{"compound": "EuZn2PN4", "space_group": "I-42m", "method": "DFT-r2SCAN", "convex hull distance ΔE_hull [meV atom⁻¹]": 0.0, "atomization energy per atom [eV atom⁻¹]": 4.18, "ρ_calc [g/cm3]": 6.62}
{"compound": "Ag2BeSnS4", "space_group": "I-4", "system": "Be_Sn defect, at the chemical potential limit most favorable to the defect", "method": "r2SCAN with HSE06 band edges", "remark": "further charges may be stable", "defect formation energy E^f for a mid-gap Fermi level [eV]": 1.51}
{"compound": "V2Rh9Zn", "space_group": "P4/mmm", "method": "DFT-r2SCAN", "volume per atom [Å3/atom]": 13.5}
{"compound": "Sr3RhSn3", "space_group": "C2/m", "method": "DFT-r2SCAN", "remark": "metallic, and in good metals electrons carry most of the heat", "B/G ratio": 2.00, "longitudinal elastic wave velocity (v_l) [km/s]": 3.63, "sound velocity v_T (shear mode) [km/s]": 1.99, "Debye-averaged speed of sound [km/s]": 2.21, "Debye characteristic temperature [K]": 211, "amorphous limit of the lattice thermal conductivity [W/m-K]": 0.43}
{"compound": "LiMn2GeO6", "space_group": "P1", "method": "r2SCAN+U", "shortest Ge–O bond length [angstrom]": 1.83, "shortest Mn–O bond length [angstrom]": 1.84, "shortest Li–O bond length [angstrom]": 1.94}
{"compound": "SrCrFeP2", "space_group": "I-4m2", "method": "DFT-r2SCAN", "density of states within about 0.2 eV of the Fermi energy [states/eV per atom]": 0.468, "near-E_F spin polarization [%]": -10.39, "polycrystalline shear modulus in the Voigt-Reuss-Hill approximation [GPa]": 51.10, "VRH Young's modulus [GPa]": 127.8, "single-crystal elastic constant C11 [GPa]": 175.9, "single-crystal elastic constant C12 [GPa]": 62.99}
{"compound": "YAu8", "space_group": "I4/mmm", "method": "DFT-r2SCAN", "Y 4d partial density of states at the Fermi level per eV per Y atom": 0.54, "Au 5d partial density of states at the Fermi level per eV per Au atom": 0.092}
{"compound": "TaNbSn2S4Se4", "space_group": "P-1", "method": "HSE06+D3(BJ)", "formation energy from the elements [eV atom⁻¹]": -0.73}
{"compound": "BaRu2BP", "space_group": "I4mm", "system": "neutral B vacancy, 25-atom cell, from the pure elements", "method": "r2SCAN+SOC", "remark": "doubtful: it includes the strain energy of another functional's geometry", "E_f [eV]": 3.10}
{"compound": "KLaTe2", "space_group": "R-3m", "system": "N_Te defect, at the chemical potential limit most favorable to the defect", "method": "r2SCAN+rVV10 with HSE06 band edges", "defect formation energy E^f for a mid-gap Fermi level [eV]": 1.15}
{"compound": "Y4GaPS2", "space_group": "P2/m", "method": "DFT-r2SCAN", "rigidity modulus [GPa]": 51.6, "Young's modulus of elasticity [GPa]": 127, "Poisson ratio (ν)": 0.23, "ρ_calc [g/cm3]": 4.73, "bulk modulus −V(∂P/∂V) [GPa]": 79.9, "A^U": 0.69}
{"compound": "CoPdIrO6", "space_group": "P-31c", "method": "r2SCAN+U", "shortest Ir–O bond length [angstrom]": 1.93, "shortest Pd–O bond length [angstrom]": 1.99, "shortest Co–O bond length [angstrom]": 2.09}
{"compound": "LaMg4Ag5", "space_group": "P4/mmm", "method": "DFT-r2SCAN", "DOS at E_F [per eV per atom]": 0.45}
{"compound": "Rb3Pr3P4S16", "space_group": "P-1", "method": "r2SCAN+rVV10", "single-crystal elastic constant C24 [GPa]": 4.9, "single-crystal elastic constant C25 [GPa]": -1.0, "single-crystal elastic constant C26 [GPa]": 0.6, "single-crystal elastic constant C34 [GPa]": 4.7, "single-crystal elastic constant C35 [GPa]": 2.4, "single-crystal elastic constant C36 [GPa]": 0.3}
{"compound": "MnZrSnO6", "space_group": "P42nm", "method": "r2SCAN+U shifted to the HSE06 gap", "real part of the refractive index at 589 nm with the electric field perpendicular to c": 2.30, "refractive index along the c axis at 589 nm": 2.42}
{"compound": "TaV2W2", "space_group": "R-3m", "method": "DFT-r2SCAN", "main component V_zz of the EFG tensor at Ta [×10²¹ V/m²]": 3.24, "asymmetry parameter of the electric field gradient at Ta": 0.00, "Ta quadrupolar coupling constant C_Q (absolute value) [MHz]": 248, "Ta NQR frequency ν_NQR (highest line) [MHz]": 53.2, "main component V_zz of the EFG tensor at V [×10²¹ V/m²]": 0.41, "asymmetry parameter of the electric field gradient at V": 0.00}
{"compound": "Sn6PTe3Se2", "space_group": "C2/m", "method": "r2SCAN+rVV10", "ε″ (interband, 0.5 eV)": 9.3, "ε″ (interband, 0.75 eV)": 3.9, "ε″ (interband, 1 eV)": 8.4, "ε″ (interband, 1.25 eV)": 26, "ε″ (interband, 1.5 eV)": 50, "ε″ (interband, 2 eV)": 49}
{"compound": "KTaO3(100) deposited on Cu2ZnSnS4(100)", "method": "r2SCAN+rVV10 with HSE06 band edges", "valence-band edge of KTaO3 above that of Cu2ZnSnS4 [eV]": -2.56, "conduction-band edge of KTaO3 above that of Cu2ZnSnS4 [eV]": -0.462}
{"compound": "MgZn4S5", "space_group": "P3m1", "system": "Zn vacancy, site 1b at 1/3 2/3 0.7", "method": "r2SCAN with HSE06 band edges", "PL band width W(300 K) for electron capture by the -1 state [eV]": 0.36}
{"compound": "Cs5PtBi2", "space_group": "R-3m", "method": "r2SCAN+rVV10", "mean net atomic charge of Cs from Bader analysis [e]": 0.65, "mean net atomic charge of Pt from Bader analysis [e]": -1.03, "mean net atomic charge of Bi from Bader analysis [e]": -1.11}
{"compound": "CaAgAs", "space_group": "Pnma", "method": "DFT-r2SCAN", "electron density-of-states effective mass [m_e]": 0.18, "electron effective density of states (Nc) at 300 K [per cm³]": 2e+18, "energy separation between the two lowest conduction bands [eV]": 0.44, "valence-band hole effective mass [m_e]": 0.16, "density of states effective mass of holes [m_e]": 0.25, "effective density of states for holes at T = 300 K [per cm³]": 3.2e+18}
{"compound": "ZrTi2Ni2Pd2As4", "space_group": "Pm", "method": "DFT-r2SCAN", "theoretical band gap E_g [eV]": 0.00}
{"compound": "normal spinel dimagnesium titanate", "system": "O_i defect", "method": "DFT-HSE06", "(2+/1+) double donor level above the valence band [eV]": 0.58, "(2+/1+) double donor level below the conduction band [eV]": 5.72, "(1+/0) donor level above the valence band [eV]": 1.29, "donor ionization energy (1+/0) [eV]": 5.01, "(0/2-) transition level above the valence band [eV]": 3.79, "(0/2-) transition level below the conduction band [eV]": 2.51}
{"compound": "Sn(101) with a ZrTe(11-20) overlayer", "method": "r2SCAN+rVV10", "interfacial work of separation [J m⁻²]": 1.32, "shortest interatomic distance across the interface [angstrom]": 2.87, "contact potential difference Φ(ZrTe) − Φ(Sn) [eV]": -0.43}
{"compound": "BaZn3In2O7", "space_group": "P6_3mc", "method": "DFT-HSE06", "theoretical minimum direct energy gap [eV]": 2.67, "theoretical E_g^SOC [eV]": 2.66}
{"compound": "Ag2SiS3", "space_group": "P2_1/c", "method": "DFT-r2SCAN", "single-crystal elastic constant C11 [GPa]": 59.2, "single-crystal elastic constant C12 [GPa]": 37.2, "single-crystal elastic constant C13 [GPa]": 32.0, "single-crystal elastic constant C22 [GPa]": 66.7, "single-crystal elastic constant C23 [GPa]": 33.4, "single-crystal elastic constant C33 [GPa]": 53.0}
{"compound": "AlAsO4", "space_group": "P3121", "method": "derived from diffusion Monte Carlo on cohesion (with LDA's fixed nodes) and from the RPA on formation and cohesion (on r2SCAN's orbitals)", "cohesive energy missed by the RPA [eV atom⁻¹]": 0.30}
{"compound": "LaAg2Si2", "space_group": "I4/mmm", "method": "DFT-r2SCAN", "volume per atom [Å3/atom]": 19.8, "measured": "volume = 19.63 Å³/atom (diffraction)"}
{"compound": "FePd12Sn3", "space_group": "P4/mmm", "method": "DFT-r2SCAN", "density of states at the Fermi energy including spin-orbit interaction [per eV per atom]": 0.42}
{"compound": "Cs3AsO3S", "space_group": "P21/m", "method": "r2SCAN + spin-orbit coupling", "valence-band spin splitting Δ_v [meV]": 0.00, "linear-in-k valence-band spin-splitting parameter [eV Å]": 0.00, "spin-orbit-induced spin splitting in the conduction band [meV]": 0.00, "CB spin-splitting coefficient α [eV Å]": 0.00}
{"compound": "Ca2LaAg2", "space_group": "P4/mbm", "method": "DFT-r2SCAN", "ε″ (interband, 0.5 eV)": 68, "ε″ (interband, 0.75 eV)": 43, "ε″ (interband, 1 eV)": 38, "ε″ (interband, 1.25 eV)": 24, "ε″ (interband, 1.5 eV)": 17, "ε″ (interband, 2 eV)": 13}
{"compound": "beta-gallia", "space_group": "C2/m", "system": "Cu_Ga defect, Wyck. 4i, x/a = 0.34, y/b = 0, z/c = 0.19", "method": "r2SCAN with HSE06 band edges", "remark": "further charges may be stable", "unpaired-electron count n_unp at a net charge of 0": 2, "unpaired-electron count n_unp at a net charge of -1": 1}